DFT results

- Sc4NCl6 in Pbam: r²SCAN energy above hull 0.0 meV/atom, cohesive energy 4.85 eV/atom, states at Fermi level 0.39 per eV per atom, unenhanced Sommerfeld coefficient 10.2 mJ/(mol K²), density 2.76 g/cm³
- thallium selenate (Tl2SeO4) in Pnma: r²SCAN vibrational entropy (50 K) 72.8 J/(mol K), vibrational entropy (100 K) 133.7 J/(mol K), vibrational entropy (200 K) 211.4 J/(mol K), vibrational entropy (298 K) 264.6 J/(mol K), vibrational entropy (600 K) 371.7 J/(mol K), vibrational entropy (1000 K) 457.1 J/(mol K) [lab value: standard entropy = 56 cal/(mol K) (298 K)]
- CuPtPdSc in F-43m: r²SCAN energy above hull 85 meV/atom, cohesive energy 5.19 eV/atom, states at Fermi level 0.46 per eV per atom, unenhanced Sommerfeld coefficient 4.32 mJ/(mol K²), density 11.11 g/cm³, formation energy with spin-orbit coupling -0.744 eV/atom
- AlNb in Fd-3m: PBEsol+DMFT electronic heat capacity coefficient γ 3.466 mJ/(mol K²)
- Y4PdSi3 in Pmm2: r²SCAN energy above hull 29 meV/atom, cohesive energy 5.20 eV/atom, states at Fermi level 0.52 per eV per atom, unenhanced Sommerfeld coefficient 9.76 mJ/(mol K²), density 5.10 g/cm³
- Hf2BeGeTe in P-6m2, element: Ge: r²SCAN+rVV10, harmonic ratio of the lowest phonon gap's upper edge to its lower (1 if there is no gap) by r2SCAN 1.07, zero-point energy by r2SCAN 42.5 meV per atom, vibrational entropy at 298 K by r2SCAN 152.5 J/(mol K), mean frequency of Ge's vibrations by r2SCAN 216 cm⁻¹, mean force constant of Ge by r2SCAN 238 N/m, root-mean-square displacement of Ge along one axis at 0 K by r2SCAN 0.0359 Å
- Sr4As3 in I-43d: r²SCAN+rVV10 energy above hull 44 meV/atom, cohesive energy 3.74 eV/atom, states at Fermi level 0.89 per eV per atom, unenhanced Sommerfeld coefficient 14.63 mJ/(mol K²), density 4.58 g/cm³
- SnNi4As3 in Imm2: r²SCAN energy above hull 11 meV/atom, cohesive energy 4.09 eV/atom, states at Fermi level 0.41 per eV per atom, unenhanced Sommerfeld coefficient 7.76 mJ/(mol K²), density 8.16 g/cm³, formation energy with spin-orbit coupling -0.280 eV/atom
- Ni2SSe2 in R-3m: PBEsol+DMFT electronic heat capacity coefficient γ 7.980 mJ/(mol K²)
- Al9Pd3Mg in C2/m: r²SCAN energy above hull 67 meV/atom, cohesive energy 3.98 eV/atom, states at Fermi level 0.25 per eV per atom, unenhanced Sommerfeld coefficient 7.5 mJ/(mol K²), density 4.66 g/cm³
- EuYbSi4N7 in P63mc: r²SCAN energy above hull 0.0 meV/atom, cohesive energy 5.75 eV/atom, states at Fermi level 0.65 per eV per atom, unenhanced Sommerfeld coefficient 19.9 mJ/(mol K²), density 5.88 g/cm³
- Zr3PbO8 in I-42m: r²SCAN vibrational entropy (50 K) 18 J/(mol K), vibrational entropy (100 K) 64 J/(mol K), vibrational entropy (200 K) 161 J/(mol K), vibrational entropy (298 K) 244 J/(mol K), vibrational entropy (600 K) 425 J/(mol K), vibrational entropy (1000 K) 571 J/(mol K)
- VCuNa2O4 in Pmn21: r²SCAN, harmonic ratio of the lowest phonon gap's upper edge to its lower (1 if there is no gap) by r2SCAN 1.04, zero-point energy by r2SCAN 60.6 meV per atom, vibrational entropy at 298 K by r2SCAN 188.0 J/(mol K)
- Ba(BrO3)2·H2O in C2/c: r²SCAN vibrational entropy (50 K) 42 J/(mol K), vibrational entropy (100 K) 107 J/(mol K), vibrational entropy (200 K) 210 J/(mol K), vibrational entropy (298 K) 288 J/(mol K), vibrational entropy (600 K) 452 J/(mol K), vibrational entropy (1000 K) 589 J/(mol K) [lab value: standard entropy = 288 J/(mol K) for Ba(BrO3)2(H2O) (monoclinic)]
- manganese monogermanide (MnGe) in P213, at 5 GPa: PBEsol+DMFT electronic heat capacity coefficient γ 23.10 mJ/(mol K²) [lab value: MnGe (P213) at ambient pressure: Sommerfeld coefficient = 16 mJ/(mol K²)]
- GaYLa2O in P4/mmm: r²SCAN energy above hull 100 meV/atom, cohesive energy 5.03 eV/atom, states at Fermi level 0.63 per eV per atom, unenhanced Sommerfeld coefficient 7.50 mJ/(mol K²), density 6.33 g/cm³
- BiRhBa3 in Pm-3m: r²SCAN+rVV10 energy above hull 63 meV/atom, cohesive energy 3.68 eV/atom, states at Fermi level 0.20 per eV per atom, unenhanced Sommerfeld coefficient 2.40 mJ/(mol K²), density 6.25 g/cm³, formation energy with spin-orbit coupling -0.654 eV/atom
- Sr3PdSn3Bi2 in P-62m: r²SCAN+rVV10 energy above hull 63 meV/atom, cohesive energy 3.60 eV/atom, states at Fermi level 0.43 per eV per atom, unenhanced Sommerfeld coefficient 9.18 mJ/(mol K²), density 7.10 g/cm³, formation energy with spin-orbit coupling -0.734 eV/atom
- Zn3PdY3Ge2 in P-62m: r²SCAN energy above hull 0.0 meV/atom, cohesive energy 3.99 eV/atom, states at Fermi level 0.36 per eV per atom, unenhanced Sommerfeld coefficient 7.65 mJ/(mol K²), density 6.74 g/cm³
- Co2TiAs2 in P-3m1, +1.5% uniaxial strain along [1-100]: PBEsol+DMFT electronic heat capacity coefficient γ 14.175 mJ/(mol K²)
- NiPtSi2 in P4mm: PBEsol+DMFT electronic heat capacity coefficient γ 2.924 mJ/(mol K²)
- MnBi2F12 in P1: r²SCAN+U isochoric heat capacity (50 K) 75 J/(mol K), isochoric heat capacity (100 K) 160 J/(mol K), isochoric heat capacity (200 K) 264 J/(mol K), isochoric heat capacity (298 K) 312 J/(mol K), isochoric heat capacity (600 K) 356 J/(mol K), isochoric heat capacity (1000 K) 368 J/(mol K)
- TaGaBa4O8 in Cmmm: r²SCAN vibrational entropy (50 K) 32 J/(mol K), vibrational entropy (100 K) 109 J/(mol K), vibrational entropy (200 K) 252 J/(mol K), vibrational entropy (298 K) 361 J/(mol K), vibrational entropy (600 K) 584 J/(mol K), vibrational entropy (1000 K) 756 J/(mol K)
- FrLi2Te2 in P4/nmm: r²SCAN+rVV10 energy above hull 57 meV/atom, states at Fermi level 0.11 per eV per atom, unenhanced Sommerfeld coefficient 1.35 mJ/(mol K²), density 5.46 g/cm³, formation energy with spin-orbit coupling -1.063 eV/atom
- TiSiTaC3 in Imm2: PBEsol+DMFT electronic heat capacity coefficient γ 3.828 mJ/(mol K²)
- melt-quenched amorphous Al2O3–SiO2–B2O3–ZrO2 (36.1 mol% Al2O3, 36.1 mol% SiO2, 14.3 mol% B2O3, 13.5 mol% ZrO2): r²SCAN+rVV10 (remark: a learned potential made the glass) vibrational entropy at 300 K 1.68 k_B per atom, zero-point energy 99.4 meV/atom
- Al8Ir16HfSc7 in Fm-3m: r²SCAN, quasi-harmonic to first order, at constant pressure, with the electrons' part, if any heat capacity at constant pressure at 300 K by r2SCAN 742 J/(mol K)
- Bi2PtFeHf2 in I-42d: r²SCAN isochoric heat capacity (50 K) 57.6 J/(mol K), isochoric heat capacity (100 K) 108.6 J/(mol K), isochoric heat capacity (200 K) 136.8 J/(mol K), isochoric heat capacity (298 K) 143.4 J/(mol K), isochoric heat capacity (600 K) 148.2 J/(mol K), isochoric heat capacity (1000 K) 149.4 J/(mol K)
- ZrSrBaO4 in P-421m: PET-MAD, harmonic, on a structure that the potential relaxed and DFT didn't ratio of the lowest phonon gap's upper edge to its lower (1 if there is no gap) by a learned potential 1.05, zero-point energy by a learned potential 48.9 meV per atom, vibrational entropy at 298 K by a learned potential 184.8 J/(mol K)
- Pd6WMg in P4/mmm: r²SCAN energy above hull 13 meV/atom, cohesive energy 4.57 eV/atom, states at Fermi level 0.31 per eV per atom, unenhanced Sommerfeld coefficient 5.84 mJ/(mol K²), density 11.72 g/cm³, formation energy with spin-orbit coupling -0.285 eV/atom
- RhNiLi4O6 in C2: r²SCAN+U energy above hull 5 meV/atom, states at Fermi level 0.07 per eV per atom, unenhanced Sommerfeld coefficient 1.9 mJ/(mol K²), density 4.68 g/cm³
- BiCu3S4 in Pmn21: r²SCAN isochoric heat capacity (50 K) 64.0 J/(mol K), isochoric heat capacity (100 K) 120.8 J/(mol K), isochoric heat capacity (200 K) 170.4 J/(mol K), isochoric heat capacity (298 K) 185.6 J/(mol K), isochoric heat capacity (600 K) 196.0 J/(mol K), isochoric heat capacity (1000 K) 198.4 J/(mol K)